DFT results

compound & space group & system & theory & remark & result & measured \\
\hline
Cd2Hg3Te5 & I-4m2 & - & DFT (PBEsol) & without LO-TO splitting & highest optical phonon frequency at Γ 152 1/cm & - \\
CaLa7 & Fm-3m & - & DFT (r2SCAN) & - & mean atomic volume 37.5 Å³ per atom & - \\
NaBaP & P-62m & - & r2SCAN+rVV10 & - & formation enthalpy -0.99 eV per atom & - \\
NbAs2 (niobium diarsenide) & C2/m & +1% (001) biaxial strain & optB86b-vdW & - & mean atomic volume 18.4 Å³ per atom & unstrained NbAs2 (C2/m): volume 18.01 Å³/atom (295 K, diffraction) \\